First-principles data

Crystal  Space group  System  expt.  Method  Remark  Result
Sn3Si2  R-3m  at 1.5 GPa  -  DFT-PBEsol  -  volume per atom 28 Å³/atom
Cu2SiTe2S  Cmc21  -  -  DFT-r2SCAN  -  maximum directional lattice thermal conductivity at room temperature from the Boltzmann transport equation with r2SCAN 4.57 W m-1 K-1
V2CaO4  I41/a  -  V2CaO4 (Pnma): volume 10.54 Å³/atom (diffraction)  DFT-r2SCAN  -  volume per atom 11 Å³/atom
Ti4RuAu  P4/mmm  on the lattice of Zr4RuAu  -  rMS-RPBEl  -  density of states within about 0.2 eV of the Fermi energy 0.779 states/eV per atom
gallium nitride (000-1) contacted by Er5Si3  -  -  -  r2SCAN with HSE06 band edges  this method failed its lab check; 4f levels left out  φBn 0.55 eV; φBp 2.60 eV
Ba7Bi2AsO2  I4/mmm  -  -  r2SCAN+rVV10  -  bulk elastic modulus 39 GPa
Ba4Pt2Br  R-3m  -  -  r2SCAN+rVV10  -  volume per atom 39 Å³/atom
Al2NiZr3C  Fd-3m  -  -  DFT-r2SCAN  -  E_form -0.8 eV atom⁻¹
ZnGaInO4  P2/m  complex formed by N substituting for O and Sn substituting for Ga (NO–SnGa), alloy in an ordered configuration  -  DFT-HSE06  the host may rearrange around N_O–Sn_Ga(+3); N_O(+5) may not be converged  pair binding energy (positive if bound) for Fermi level at the valence band maximum -3.44 eV
cadmium/a-HfSiO4 gate stack  -  -  -  DFT-r2SCAN  a learned potential made the glass  metal work function after separation from the dielectric 3.83 eV; unrelaxed work of separation 0.290 J/m²
UCr5P3  P21/m  -  -  DFT-r2SCAN  -  electronic density of states N(EF) with SO coupling 0.54 per eV per atom
ZnCuLa2  P4/mmm  -  -  DFT-r2SCAN  -  L* 81; a* value -2; CIELAB b* 3; chroma C* 3
Ca3Sr6Ba2  R-3m  -  -  DFT-r2SCAN  -  crystallographic density Dx 2.54 g/cm^3
AgSc2  Cmcm  -  -  DFT-r2SCAN  -  unscreened plasma energy of the conduction electrons 3.27 eV; smallest eigenvalue of the unscreened plasma frequency tensor 2.78 eV; lowest bulk plasmon energy 11.67 eV; Q_LSP (−ε′/ε″) at 633 nm 0.17; opaque-surface solar absorptance α_sol 43 %; visible light transmittance of a 10 nm film 35 %
PtZr4Ge  I422  -  -  OFR2  -  density of states within about 0.2 eV of the Fermi energy 1.078 states/eV per atom
WO3  P63/mcm  -  -  r2SCAN shifted to the HSE06 gap  -  calculated onset–gap separation (E_onset − E_gap) 1.07 eV; direct-transition absorption onset at α = 10 × 10⁴ cm⁻¹ 3.73 eV; absorption coefficient at 589 nm from direct transitions 0.00 per μm; maximum theoretical PV efficiency for a 0.5-micrometer-thick absorber (direct absorption only) 1.9 %
alpha-Al2O3  -  complex formed by C substituting for Al and Mg substituting for Al (CAl–MgAl)  -  DFT-r2SCAN  C_Al–Mg_Al(-4) has rearranged away from the named sites; the host may rearrange around C_Al–Mg_Al(-4); C_Al–Mg_Al(-4) may not be converged; C_Al–Mg_Al(-5) has rearranged away from the named sites; the host may rearrange around C_Al–Mg_Al(-5); some electrons of C_Al–Mg_Al(-5) may be the host's own; C_Al–Mg_Al(-5) may not be converged  transition level ε(5-/4-) measured from the VBM 7.00 eV
C14H12Cl6Si2  P-1  (001) plane strained biaxially by +1.5%, remaining dimensions unchanged  -  DFT (LDA)  -  calculated VBM–CBM gap 4.1 eV
In2Ba3O5Se  P4/mmm  -  -  DFT-PBEsol  -  bulk elastic modulus 80 GPa
Al2CaO4  P21/m  -2.4% [100] uniaxial strain  -  r2SCAN-L  -  elastic strain energy 8.338 meV/atom; uniaxial normal stress (compression negative) -10.24 GPa
La2O2Te  I4/mmm  Te interstitial (Te_i)  -  r2SCAN with HSE06 band edges  -  transition level ε(+/2+) measured from the VBM 0.59 eV; transition level ε(+/2+) measured down from the CBM 2.19 eV; transition level ε(0/+) measured from the VBM 0.70 eV; transition level ε(0/+) measured down from the CBM 2.08 eV
Sc5SiS5  C2/m  -  -  DFT-r2SCAN  -  optical reflectivity R at 450 nm 30 %; optical reflectivity R at 550 nm 29 %; optical reflectivity R at 633 nm 30 %; optical reflectivity R at 650 nm 31 %
PaSc3Ru3  R3m  -  -  DFT-r2SCAN  -  volume per atom 19 Å³/atom
NaKGeO3  Pna21  -  -  DFT-r2SCAN  -  centroid of the K-projected phonon DOS 122 1/cm; centroid of the Na-projected phonon DOS 207 1/cm; centroid of the Ge-projected phonon DOS 291 1/cm; centroid of the O-projected phonon DOS 423 1/cm